Computed values

[r²SCAN] GeIrO3 (space group Pmma, no. 51): mass density = 7.09 g/cm3, formation energy ΔE_cp relative to the most competing phases = 336 meV atom⁻¹, energy of cohesion = 4.95 eV atom⁻¹, density of states at the Fermi level = 0.21 per eV per atom
[r²SCAN] ZnAl (space group P4/nmm, no. 129): magnitude of C_Q(Al) = 1.48 MHz, highest ν_NQR(Al) = 0.443 MHz
[r2SCAN+rVV10] Sr2InN (space group Cmcm, no. 63): Sr–N nearest-neighbor distance = 2.52 Å, closest In–In contact distance = 3.03 Å
[GGA-PBEsol] HfTiCoIn (space group P4mm): DOS within ~0.2 eV of E_F = 1.247 states/eV per atom, ⟨v_F⟩ = 1.915 10⁵ m/s, spin polarisation in the vicinity of the Fermi level = -7.92 %, largest atomic spin magnetic moment = 0.379 μB
[r²SCAN] La2AgO (space group Cmcm, no. 63): energy of cohesion = 4.98 eV atom⁻¹, mass density = 7.39 g/cm3
[r2SCAN and r2SCAN+rVV10] RbLaSe2 (space group R-3m, no. 166): total (electronic + ionic) dielectric constant = 11
[r2SCAN+rVV10] SbPoCl (space group P3m1, no. 156): ab-plane effective electron mass = 0.10 mₑ, conduction-band effective mass along c = 0.24 mₑ
[HSE] silver thioarsenate (space group Pmn21, no. 31): calculated E_gap = 1.7 eV
[GGA-PBEsol] cubic hafnium dioxide: Voigt–Reuss–Hill shear modulus = 120.7 GPa, E_VRH = 315.4 GPa, stiffness matrix element C11 = 595.9 GPa, stiffness matrix element C12 = 110.4 GPa, stiffness matrix element C44 = 72.48 GPa; vs measured: HfO2 (P21/c): shear modulus = 109.2 GPa (powder, sonic resonance at room temperature); HfO2 (monoclinic, P21/c): Young's modulus = 246 GPa (ceramic, 298 K)
[HSE] Ba5SrSO5 (space group Cm, no. 8): enthalpy of mixing ΔH_mix from the C2/m end members Ba5SrO6 and Ba5SrS6 = 63.85 meV atom⁻¹
[r2SCAN+U] AgMnO2 (space group Cmcm, no. 63): Pugh's ductility index (B/G) = 3.47, longitudinal wave velocity = 5.16 km/s, shear wave velocity = 2.35 km/s, mean sound velocity v_m = 2.65 km/s, Debye temp. = 339 K, κ_min = 1.0 W/(m K)
[r2SCAN with spin–orbit coupling] BaLaAgSeS2 (space group Cmcm, no. 63), free holes: Seebeck coefficient α for a doping density of 1e+18/cm³ at 300 K = 503 uV/K, Seebeck coefficient α for a doping density of 1e+19/cm³ at 300 K = 311 uV/K, Seebeck coefficient α for a doping density of 1e+20/cm³ at 300 K = 157 uV/K, Seebeck coefficient α for a doping density of 1e+21/cm³ at 300 K = 61 uV/K
[HSE06 with spin–orbit coupling] GaAs1−xSbx (x = 0.5625)/GaAs1−xSbx (x = 0.25) heterostructure, coherently strained to (001)-oriented InP: conduction-band edge of GaAs0.75Sb0.25 above that of GaAs0.4375Sb0.5625 = -0.224 eV, valence-band edge of GaAs0.4375Sb0.5625 above that of GaAs0.75Sb0.25 = 0.132 eV, calculated E_g(GaAs0.4375Sb0.5625) = 0.693 eV, calculated E_g(GaAs0.75Sb0.25) = 0.600 eV
[r²SCAN] Cs2LiAl3F12 (space group R-3m, no. 166), at 300 kelvin: third- to second-order force ratio F_3/F_2 in percent at classical thermal displacements = 16, percentage contribution of four-phonon processes to the scattering of heat-carrying phonons = 18, wave-like tunneling share of κ_L in percent = 26
[r2SCAN+U] CaNiPdO4 (space group Imma, no. 74) (remark: elastically unstable): elastic stiffness constant C44 = 56.4 GPa, elastic stiffness constant C55 = 55.2 GPa, elastic stiffness constant C66 = -1.8 GPa
[r²SCAN] Nb2CoGa3 (space group P63/mmc, no. 194): slope of ln(magnetic moment) vs. ln(volume) = 1.94, bulk modulus = 173 GPa